{"formula": "IrInSe3", "sg": "C2/m", "xc": "r²SCAN", "band centre from the valence band top (filled shells, Se 4p) [eV]": -3.64}
{"formula": "AlTeSe4", "sg": "P2/m", "xc": "r²SCAN+rVV10", "elastic constant (C11) [GPa]": 119, "elastic constant (C12) [GPa]": 31.9, "elastic constant (C13) [GPa]": 14.7, "elastic constant (C22) [GPa]": 111, "elastic constant (C23) [GPa]": 9.6, "elastic constant (C33) [GPa]": 30.3}
{"formula": "RuNiLaB2", "sg": "I-4m2", "case": "Ru-99 Moessbauer spectrometry", "xc": "r²SCAN", "isomer shift against Ru metal (Ru) [mm/s]": 0.04, "quadrupole coupling (Ru) [mm/s]": 0.65, "field gradient Vzz (Ru) [×10²¹ V/m²]": 8.44, "field gradient's asymmetry (Ru)": 0.00}
{"formula": "C11b tungsten silicide", "case": "evaluated at temperature T = 600 K", "xc": "r²SCAN", "remark": "metallic, and in good metals electrons carry most of the heat; by r2SCAN, their part is 71 W/(m K) at 300 K; the lattice part leaves out scattering by electrons, so may be too high", "lattice thermal conductivity (a) [W/(m K)]": 12, "lattice thermal conductivity (b) [W/(m K)]": 12, "lattice thermal conductivity (c) [W/(m K)]": 18}
{"formula": "CsMn(CN)3", "sg": "Fm-3m", "xc": "r²SCAN", "plasma frequency [eV]": 1.77, "rms Fermi velocity [×10⁵ m/s]": 3.20, "resistivity times mean free path [×10⁻¹⁶ Ω m²]": 54.6, "spin polarisation of current [%]": -100}
{"formula": "tetragonal hafnium dihydride (112)/tetragonal diiron boride (101) interface", "xc": "r²SCAN+rVV10", "work of separation [J/m²]": 3.39, "shortest distance across [Å]": 1.71, "contact potential [eV]": -0.787}
{"formula": "amorphous Zn69Sn24Al7 oxide", "xc": "r²SCAN+rVV10", "remark": "a learned potential made the glass; this method failed its lab check; its conductivities tend to be low", "Allen-Feldman thermal conductivity (600 K) [W/(m K)]": 0.900}
{"formula": "Al6ZnCa2", "sg": "C2/m", "xc": "r²SCAN", "lattice constant a [Å]": 9.993, "lattice constant b [Å]": 5.845, "lattice constant c [Å]": 6.332, "density [g/cm³]": 2.840, "mean distance to the nearest neighbour [Å]": 2.754, "β of the conventional cell [°]": 103.6}
{"formula": "Au3MnTe4", "sg": "P-43m", "xc": "r²SCAN+rVV10", "calculated band gap [eV]": 0.00}
{"formula": "CaMgSi", "sg": "Pnma", "xc": "r²SCAN", "calculated least direct gap [eV]": 0.18, "expt.": "band gap = 0.26 eV (photoemission)"}
{"formula": "lapieite (NiCuSbS3)", "case": "CB electrons", "xc": "r²SCAN+SOC", "remark": "The undoped crystal's own electrons and holes change the coefficient by 10 μV/K or more up to 10¹⁹ per cm³ at 600 K and up to 10²⁰ at 900 K, and the second set's often at heavier doping and lower temperature too. Those values, of which some even have their sign reversed, hang on the gap, and on giving electrons and holes the same relaxation time. r2SCAN usually makes a gap too narrow", "Seebeck coefficient at 900 K (doping 1e+20 per cm³) [μV/K]": -284, "Seebeck coefficient at 900 K (doping 1e+21 per cm³) [μV/K]": -167}
{"formula": "Ga2AlAg3Se6", "sg": "C2", "xc": "PBEsol", "bulk modulus [GPa]": 61}
{"formula": "Ag2ZnF6", "sg": "P21/c", "xc": "r²SCAN", "bulk over shear modulus": 3.60, "longitudinal sound speed [km/s]": 3.60, "transverse sound speed [km/s]": 1.62, "mean sound speed [km/s]": 1.83, "Debye temperature [K]": 223, "minimum lattice thermal conductivity [W/(m K)]": 0.64}
{"formula": "NpSc2MnO8", "sg": "Cmmm", "xc": "r²SCAN+U", "sizes of spin moments (with spin-orbit coupling, Mn) [μB]": 2.61, "sizes of spin moments (with spin-orbit coupling, Np) [μB]": 0.99}
{"formula": "Hg2ZnTe3", "sg": "Immm", "xc": "r²SCAN+rVV10", "volume [Å³ per atom]": 26.2}
{"formula": "Nb6C5N", "sg": "P-31m", "case": "neutral carbon vacancy defect (site 1 of 3), 36-atom supercell, elemental reference states", "xc": "optB88-vdW", "remark": "doubtful: it includes the strain energy of another functional's geometry", "defect formation energy [eV]": 0.53}